IrGe2 (I4/mcm), Mössbauer signal from 193Ir nuclei
functional: r2SCAN meta-GGA
isomer shift against Ir metal (Ir): -0.67 mm/s

Y3Sc2Ag3 (Immm)
functional: r2SCAN meta-GGA
bulk modulus: 66 GPa

CaMg9Pd3 (C2/m)
functional: r2SCAN meta-GGA
elastic constant (C11): 120 GPa
elastic constant (C12): 28.9 GPa
elastic constant (C13): 31.5 GPa
elastic constant (C22): 79.2 GPa
elastic constant (C23): 53.3 GPa
elastic constant (C33): 91.9 GPa

NaBeSb (P6_3/mmc)
functional: r²SCAN shifted to the HSE06 gap
refractive index at long wavelengths: 2.92
electronic permittivity: 8.50
refractive index at 589 nm: 4.39
birefringence at long wavelengths: 0.387
birefringence at 589 nm: 0.107
onset of direct absorption at 1 per μm: 2.13 eV

Ta3Nb5Pt2 (Amm2), +1.2% shear strain between [010] and [100]
functional: DFT (PBEsol)
lowest optical phonon at the zone centre (negative if imaginary): 47.38 cm⁻¹

Ga2TiO5 (C2/c)
functional: r2SCAN meta-GGA
distance to the next valence band: 0.00 eV

low quartz (SiO2), Hf–S complex (Hf_Si–S_O)
functional: HSE06 hybrid DFT
net spin moment (charge +1): 1 μB
net spin moment (charge 0): 0 μB

Ba2MgS2Br2 (I4/mmm)
functional: r²SCAN+rVV10
nearest neighbours (Mg–S): 2.47 Å
nearest neighbours (Mg–Br): 2.98 Å
nearest neighbours (Ba–S): 3.17 Å

NaLi3S2 (P-3m1)
functional: r2SCAN meta-GGA
net magnetic moment: 0.00 μB/atom

CaAu5Zn2 (Immm)
functional: r2SCAN meta-GGA
nearest neighbours (Au–Zn): 2.49 Å
nearest neighbours (Ca–Au): 3.26 Å

K3BaPr4CuSeS8 (Pmm2)
functional: an independent-particle absorption spectrum (r²SCAN+rVV10, shifted to HSE06's gap)
remark: 4f levels left out
calculated height of the onset of absorption above the band gap: 0.92 eV
birefringence at 589 nm: 0.196
refractive index at 589 nm: 2.32

Cs5Au2 (C2/c)
functional: r2SCAN meta-GGA
net spin moment (with spin-orbit coupling): 0.41 μB per formula unit

Pd2Au4In3 (C2/c), (001) surface, 10.2 Å film
functional: MS-B86bl
density of states within about 0.2 eV of the Fermi level: 0.288 states/eV per atom

Sr2SeBr2 (R-3m), nanosheet, 2-layer
functional: rVV10
cleavage energy: 0.22 J/m2

Ce4FeBi2 (I4/mmm)
functional: r²SCAN+rVV10
mean Bader charge (Ce): 1.12 e
mean Bader charge (Fe): -1.15 e
mean Bader charge (Bi): -1.66 e

Na3Mg2RhO6 (C2/m)
functional: r2SCAN meta-GGA
electrons per atom (filled shells, Rh 4d): 6.7
band centre from the valence band top (filled shells, Rh 4d): -4.18 eV
electrons per atom (filled shells, O 2p): 5.2
band centre from the valence band top (filled shells, O 2p): -2.69 eV

CdHg2ZnTe4 (Pmm2)
functional: r2SCAN meta-GGA
lowest optical phonon at the zone centre (negative if imaginary): 22.66 cm⁻¹

MnCr3(PO4)4 (Pm)
functional: r²SCAN+U
electron mass (along b): 1.3 m_e
electron mass (along a): 14 m_e

Ta2Ti2WRu3 (P4mm), 2 + 2 superlattice
functional: HSE06 hybrid DFT
density of states within about 0.4 eV of the Fermi level: 0.307 states/eV per atom
highest zone-centre vibration of the computed cell: 364.4 cm⁻¹

SrAg2SiF8 (P2/m)
functional: r2SCAN meta-GGA
energy above hull: 80 meV/atom
cohesive energy: 4.45 eV/atom
density: 4.71 g/cm³

ZrO2–largely disordered MgRe interface, with 2 O/nm² at the interface
functional: r2SCAN meta-GGA
remark: a learned potential made the glass; this method failed its lab check
effective work function: 3.487 eV

SrCo3P2 (C2/m)
functional: r2SCAN meta-GGA
electrons per atom (filled shells, Co 3d): 8.0
band centre from the Fermi level (filled shells, Co 3d): -2.00 eV
electrons per atom (filled shells, P 3p): 4.0
band centre from the Fermi level (filled shells, P 3p): -4.59 eV

Y9AlSi3S21 (R3)
functional: r2SCAN meta-GGA
energy above hull: 0.0 meV/atom
cohesive energy: 5.33 eV/atom
density: 3.68 g/cm³

hcp Mg (P63/mmc), -3.6% uniaxial strain along [11-20]
functional: WC
volume: 22.2 Å³/atom
lab value: unstrained Mg (P63/mmc): volume 23.79 Å³/atom (diffraction)

Ba4PbTi3O12 (Pm)
functional: DFT (PBEsol)
formation energy: -2.85 eV/atom

TiSn7O16 (Immm), hole carriers
functional: HSE06+SOC
Seebeck coefficient at 600 K (doping 1e+18 per cm³): 640 μV/K
Seebeck coefficient at 600 K (doping 1e+19 per cm³): 442 μV/K
Seebeck coefficient at 600 K (doping 1e+20 per cm³): 249 μV/K
Seebeck coefficient at 600 K (doping 1e+21 per cm³): 87 μV/K

Nb2P4O15 (P-1)
functional: HSE06 hybrid DFT
calculated least direct gap: 5.35 eV
calculated band gap with spin-orbit coupling: 5.30 eV

BaZrIr (P4/nmm)
functional: r2SCAN meta-GGA
nearest neighbours (Zr–Ir): 2.69 Å
nearest neighbours (Ba–Ir): 3.63 Å

Pb2ZrTiO6 (Cm), (010) biaxial strain, ε = -3%
functional: r2SCAN meta-GGA
lowest optical phonon at the zone centre (negative if imaginary): 24.87 cm⁻¹

C20H12N2O8 (P-1)
functional: HSE06 hybrid DFT
calculated least direct gap: 2.13 eV
calculated band gap with spin-orbit coupling: 2.13 eV

Ba4In2Se2S5 (P4/mbm), at a temperature of 600 K
functional: r²SCAN+rVV10
frequency below which heat is carried (50%): 34 cm-1
frequency below which heat is carried (90%): 91 cm-1

hexagonal ZnO (10-10) on cubic ScN (100)
functional: r²SCAN+rVV10 with HSE06 band edges
valence offset (film less substrate): -1.60 eV
conduction offset (film less substrate): -0.00110 eV